With r2SCAN+rVV10, we obtain for CsZnI3 (Cmc21, No. 36) a hole mass (along a) of 0.96 m_e, a hole mass (along b) of 2.0 m_e and a hole mass (along c) of 5.0 m_e.
Calculations on PdPt2Ga2 (C2/m) with r2SCAN meta-GGA yield a theoretical band gap of 0.00 eV.
With r2SCAN meta-GGA, we obtain for Co2Si3 (P-3m1, No. 164) an elastic constant (C11) of 335 GPa, an elastic constant (C12) of 146 GPa, an elastic constant (C13) of 129 GPa, an elastic constant (C33) of 417 GPa, an elastic constant (C44) of 108 GPa and an elastic constant (C14) of -4.5 GPa.
Calculations on a C(N) center in wurtzite AlN with r2SCAN with HSE06 band edges yield a zero phonon line (electron capture at charge 0) of 3.70 eV, a mean phonon energy (electron capture at charge 0) of 83 meV and an emission peak if radiative (electron capture at charge 0) of 3.06 eV.
With DFT (PBEsol), we obtain for NbTiGe (I4/mmm) a density of states within about 0.4 eV of the Fermi level of 0.654 states/eV per atom.
Calculations on Fe3ScIr2O9 (P63/mcm, No. 193) with r2SCAN meta-GGA yield a formation energy of -1.64 eV per atom.
With r2SCAN+rVV10, we obtain for YH2Cl (R-3m, No. 166) an energy above hull of 0.0 meV/atom, a cohesive energy of 4.03 eV/atom and a density of 3.65 g/cm³.
With HSE06 hybrid DFT, we obtain for Co on Ge's site in pseudowollastonite-type BaGeO3 (C2/c) (site 8f at 0.12 0.46 0.25) a transition level above valence band (+1/0) of 0.58 eV, a transition level below conduction band (+1/0) of 4.84 eV, a transition level above valence band (0/-1) of 2.17 eV, a transition level below conduction band (0/-1) of 3.25 eV, a transition level above valence band (-1/-2) of 4.56 eV and a transition level below conduction band (-1/-2) of 0.86 eV.
Calculations on YWC2 (Pnma) with r2SCAN meta-GGA yield a reflectance (450 nm) of 44 %, a reflectance (550 nm) of 47 %, a reflectance (633 nm) of 48 % and a reflectance (650 nm) of 48 %.
Calculations on Sr2Ni2Ag (Immm) with r2SCAN meta-GGA yield an absorption of a small sphere in water (400 to 700 nm) of 18 μm²/μm³ and an absorption of a small sphere in water (700 to 1350 nm) of 6.7 μm²/μm³.
With GFN1-xTB (tight binding), we obtain for InGa5P6 (R3, No. 146) a lowest optical phonon at the zone centre (negative if imaginary) of 65.53 cm⁻¹.
With r2SCAN meta-GGA, we obtain for Ti2In5 (P4/mbm, No. 127) a mean Bader charge (Ti) of 1.03 e and a mean Bader charge (In) of -0.41 e.
Calculations on Ga6AlP3Sb4 (R3m, No. 160) (at the lattice parameters of Ga6AlP3As4) with DFT (PBEsol) yield a density of states within about 0.4 eV of the Fermi level of 0.075 states/eV per atom.
Calculations on IrSi on diamond(110) with r2SCAN with HSE06 band edges (remark: this method failed its lab check) yield an electron barrier of 4.34 eV and a hole barrier of 0.96 eV.
With SCAN+rVV10, we obtain for CsK3AuCl3 (Pm-3m) (+1.5% biaxial strain in the (111) plane) an energy relative to the unstrained cell of 0.735 meV/atom and a mean in-plane stress, positive in tension of 0.264 GPa.
Calculations on a Sn(Ca) center in CaWO4 (I41/a, No. 88) (x_Sn = 25%) with r2SCANh yield a theoretical widest gap near the Fermi level of 3.745 eV and a theoretical gap between filled and empty levels of 3.745 eV.
With r2SCAN meta-GGA, we obtain for Y3Ni2RhIn3 (P-62m, No. 189) an electrons per atom (filled shells, Y 4d) of 2.1, a band centre from the Fermi level (filled shells, Y 4d) of -2.08 eV, an electrons per atom (filled shells, Ni 3d) of 8.9, a band centre from the Fermi level (filled shells, Ni 3d) of -1.62 eV, an electrons per atom (filled shells, Rh 4d) of 8.5 and a band centre from the Fermi level (filled shells, Rh 4d) of -2.22 eV.
With r2SCAN meta-GGA, we obtain for Pu3GeC (P63/mmc, No. 194) a states at the Fermi level per eV per atom of its element (Pu 6d) of 0.13, a states at the Fermi level per eV per atom of its element (Pu 5f) of 1.36, a states at the Fermi level per eV per atom of its element (Ge 4s) of 0.012, a states at the Fermi level per eV per atom of its element (Ge 4p) of 0.069 and a states at the Fermi level per eV per atom of its element (C 2p) of 0.064.
Measurements on TaTe2 (C2/m) find a volume of 26.32 Å³/atom (diffraction). Calculations on TaTe2 (Pnma, No. 62) with r2SCAN+rVV10 yield a volume of 26.8 Å³ per atom.
Calculations on chalcopyrite BeSnAs2 with HSE06 + spin-orbit coupling yield a undoped conductivity over relaxation time (a, 600 K) of 4.2e-05 ×10¹⁸ per Ω m s, a undoped conductivity over relaxation time (a, 900 K) of 0.0046 ×10¹⁸ per Ω m s, a undoped conductivity over relaxation time (c, 600 K) of 1.8e-05 ×10¹⁸ per Ω m s and a undoped conductivity over relaxation time (c, 900 K) of 0.0022 ×10¹⁸ per Ω m s.
With r2SCAN meta-GGA, we obtain for Au3VO4 (P-3m1, No. 164) a magnetic moment of 0.00 μB per atom.
With r2SCAN + spin-orbit coupling, we obtain for free holes in C2H4AgN5O5 (Cc, No. 9) (remark: The holes are so heavy that they may hop rather than move in bands, which the calculation assumes) a Seebeck coefficient at 900 K (doping 1e+18 per cm³) of 828 μV/K, a Seebeck coefficient at 900 K (doping 1e+19 per cm³) of 629 μV/K, a Seebeck coefficient at 900 K (doping 1e+20 per cm³) of 431 μV/K and a Seebeck coefficient at 900 K (doping 1e+21 per cm³) of 230 μV/K.
With r2SCAN meta-GGA, we obtain for Ti4Pd3Zn2 (P-3m1, No. 164) a states at the Fermi level per eV per atom of its element (Ti 3d) of 0.75, a states at the Fermi level per eV per atom of its element (Pd 4d) of 0.15 and a states at the Fermi level per eV per atom of its element (Zn 3d) of 0.011.
Calculations on Zr2Mn17 (Cm, No. 8) with r2SCAN meta-GGA yield a formation energy of 0.03 eV per atom.
With r2SCAN+D3(BJ), we obtain for TaW2S4Te2 (Cm, No. 8) a density of states within about 0.4 eV of the Fermi level of 0.326 states/eV per atom.
Calculations on BaTm2Se4 (Pnma, No. 62) with r2SCAN+rVV10 yield an electrons per atom (filled shells, Ba 5p) of 6.0, a band centre from the valence band top (filled shells, Ba 5p) of -12.48 eV, an electrons per atom (filled shells, Tm 5d) of 1.8, an electrons per atom (filled shells, Se 4p) of 4.9 and a band centre from the valence band top (filled shells, Se 4p) of -1.92 eV.
With r2SCAN meta-GGA, we obtain for Ca6Zn2In (Immm, No. 71) a nearest neighbours (Zn–Zn) of 2.57 Å, a nearest neighbours (Ca–Zn) of 3.06 Å, a nearest neighbours (Ca–In) of 3.35 Å and a nearest neighbours (Zn–In) of 3.35 Å.
With r2SCAN+rVV10, we obtain for K4In2S5 (P-1) an electrons per atom (filled shells, K 3p) of 6.0, a band centre from the valence band top (filled shells, K 3p) of -12.99 eV, an electrons per atom (filled shells, In 5s) of 0.9, a band centre from the valence band top (filled shells, In 5s) of -5.82 eV, an electrons per atom (filled shells, In 5p) of 1.6 and an electrons per atom (filled shells, S 3p) of 5.0.
Calculations on a Si(Sb) center in Ba2DySbO6 (Fm-3m, No. 225) with r2SCAN with HSE06 band edges (remark: further charges may be stable; 4f levels left out) yield a transition level above valence band (0/-1) of 1.42 eV and a transition level below conduction band (0/-1) of 4.21 eV.
With r2SCAN meta-GGA, we obtain for Ba2YAg5S6 (C2/m, No. 12) an energy above hull of 0.0 meV/atom, a cohesive energy of 4.12 eV/atom and a density of 5.58 g/cm³.
With r2SCAN meta-GGA, we obtain for CoInSn4 (C2/c, No. 15) a quadrupole coupling size (In) of 35.0 MHz and a highest NQR line (In) of 5.83 MHz.
With r2SCAN meta-GGA, we obtain for Na2CdGeTe2Se2 (C2, No. 5) (at the lattice parameters of Ag2CdGeTe2Se2) a mean distance to the nearest neighbour of 2.530 Å and a mean distance from the Na site to its 4 nearest neighbours of 2.814 Å.